{"compound": "AlB2-type VB2", "space_group": "P6/mmm", "system": "+1.5% uniaxial strain along [11-20], other dimensions held", "method": "PET-OMAD-S (machine-learned potential)", "remark": "without LO-TO splitting", "highest optical phonon frequency at Γ [cm^-1]": 914}
{"compound": "AlCo", "system": "film, in (110) orientation,, approximately 8 Å thick", "method": "DFT (PBEsol)", "unit-cell parameter a [angstrom]": 2.830, "b-axis length [angstrom]": 4.002, "average nearest-neighbour interatomic distance [angstrom]": 2.414, "height difference Δz between the highest and lowest atoms [angstrom]": 6.171}
{"compound": "Bi2LuO4Cl", "space_group": "P4/mmm, #123", "method": "HSE06 hybrid DFT", "calculated direct gap Eg^dir [eV]": 2.84, "D_calc [g/cc]": 8.74}
{"compound": "NpAs2", "space_group": "P4/nmm, #129", "method": "r2SCAN meta-GGA", "average volume per atom [Å3/atom]": 22, "experiment": "volume 20.95 Å³/atom (diffraction)"}
{"compound": "cotunnite-type SnCl2", "method": "r2SCAN+rVV10", "calculated Kane energy parameter of the lowest vertical band-to-band transition [eV]": 0.49}
{"compound": "MgGe3Te4", "space_group": "R3m", "method": "r2SCAN+rVV10", "total magnetic moment per atom [μ_B/atom]": 0.0}
{"compound": "HfV3CN3", "space_group": "P4mm, #99", "method": "GFN1-xTB (tight binding)", "lowest zone-center optical phonon frequency (negative if imaginary) [cm^-1]": 69.37}
{"compound": "CaZn2As2", "space_group": "P-3m1", "system": "at 6 GPa", "method": "DFT (PBE)", "direction-averaged hole mass mh (harmonic mean) [mₑ]": 0.158}
{"compound": "GeAs2Te4", "space_group": "R-3m, #166", "method": "DFT (PBE)", "total magnetic moment per atom [μ_B/atom]": 0.0}
{"compound": "diamond (C)", "system": "-0.8% [001] uniaxial strain", "method": "GLLB-SC", "CBM effective mass [mₑ]": 0.38, "experiment": "unstrained C (diamond, Fd-3m): electron mass 0.386 m_e (single crystal, conductivity, time-resolved cyclotron resonance)"}
{"compound": "vacancy-ordered double perovskite Rb2SnCl6", "space_group": "Fm-3m", "method": "r2SCANh", "calculated min. direct gap [eV]": 3.814, "experiment": "optical gap 4.42 eV (powder, diffuse reflectance)"}
{"compound": "Ag3LaB2", "space_group": "P6/mmm, #191", "method": "DFT (PBEsol)", "remark": "without LO-TO splitting", "highest optical phonon frequency at Γ [cm^-1]": 445}
{"compound": "Ti4CN3", "space_group": "Pm-3m", "method": "r2SCAN meta-GGA", "electrical resistivity at 300 K [μΩ cm]": 17}
{"compound": "Gd3O4Br", "space_group": "R-3m", "method": "BEEF-vdW", "formation energy per atom [eV per atom]": -3.2}
{"compound": "InZnYTe3", "space_group": "Cmcm, #63", "method": "r2SCAN+rVV10", "D_calc [g/cc]": 5.85, "formation energy ΔEcp relative to the most competing phases [meV/atom]": 37, "cohesive energy [eV per atom]": 3.61}
{"compound": "Ag7Li", "space_group": "Fm-3m, #225", "method": "PBE+SOC", "density of states N(E) averaged over approximately EF ± 0.2 eV [states/eV per atom]": 0.291}
{"compound": "ScKF4", "space_group": "Amm2, #38", "method": "r2SCAN meta-GGA", "D_calc [g/cc]": 2.56}
{"compound": "TlRb3F6", "space_group": "R-3, #148", "method": "r2SCAN meta-GGA", "formation energy per atom [eV per atom]": -2.6}
{"compound": "MnTc3V2", "space_group": "P-3m1, #164", "system": "transition: Curie", "method": "PBE force theorem", "Curie-Weiss temperature ΘCW from force-theorem exchange parameters [K]": 124}
{"compound": "ZnSr2N2", "space_group": "I4/mmm, #139", "method": "HSE06 hybrid DFT", "calculated direct gap Eg^dir [eV]": 1.69}
{"compound": "Al2Ti3S6Cl6", "space_group": "P-31m", "method": "HSE06 hybrid DFT", "calculated direct gap Eg^dir [eV]": 1.21}
{"compound": "NaAu3Si", "space_group": "R-3m", "method": "r2SCAN meta-GGA", "D_calc [g/cc]": 8.84, "formation energy ΔEcp relative to the most competing phases [meV/atom]": 131, "cohesive energy [eV per atom]": 3.36, "density of states at the Fermi energy [per eV per atom]": 0.16}
{"compound": "hcp Re", "method": "DFT (PBEsol)", "density of states N(E) averaged over approximately EF ± 0.2 eV [states/eV per atom]": 0.783, "directionally averaged bare plasma frequency [eV]": 7.736, "in-plane Drude plasma frequency [eV]": 7.115, "c-axis Drude plasma frequency [eV]": 8.849, "mean ρ0 × λ over crystal directions [10⁻¹⁶ Ω m²]": 5.835, "resistivity–mean free path product in the basal plane [10⁻¹⁶ Ω m²]": 6.864}
{"compound": "antifluorite PtK2Cl6 (110) surface", "system": "10.3 Å slab", "method": "PBE0@PBE", "surface ionization energy [eV]": 8.4}
{"compound": "sulvanite-type TaCu3Se4", "space_group": "P-43m, #215", "method": "r2SCAN+rVV10", "G-modulus [GPa]": 26, "Young's modulus [GPa]": 64}
{"compound": "AcLaCl6", "space_group": "Pmma, #51", "method": "r2SCAN+rVV10", "total magnetic moment per atom [μ_B/atom]": 0.0}
{"compound": "RuVO5", "space_group": "P4/n", "method": "r2SCAN+U", "total magnetic moment per atom [μ_B/atom]": 0.0}
{"compound": "CsScPt4P2", "space_group": "P4/mmm", "method": "r2SCAN+rVV10", "average volume per atom [Å3/atom]": 22}
{"compound": "ZnLa2O4", "space_group": "I4/mmm, #139", "method": "the study of doping limits (r2SCAN, against HSE06's band edges)", "p-type doping limit above the VBM [eV]": 0.36, "n-type pinning energy below the CBM [eV]": 0.15}
{"compound": "MoW", "space_group": "R-3m, #166", "method": "WC", "remark": "doubtful: it includes the strain energy of another functional's geometry", "energy relative to the CsCl-type phase [meV/atom]": 406.9}
{"compound": "α-Hf", "system": "under an applied pressure of 1.5 GPa", "method": "WC", "density of states N(E) averaged over approximately EF ± 0.2 eV [states/eV per atom]": 0.794, "mean Fermi speed [10⁵ m/s]": 3.508}
{"compound": "B2O3", "space_group": "Fdd2", "system": "compare: structure", "method": "DFT (PBEsol)", "GGA-PBEsol atomic volume [Å3/atom]": 13.07, "PBEsol formation energy [eV per atom]": -2.396, "experiment": "B2O3 (P3121): volume 9.05 Å³/atom (diffraction); B2O3 (phase not stated): formation enthalpy -302 kcal/mol (298 K, crystalline)"}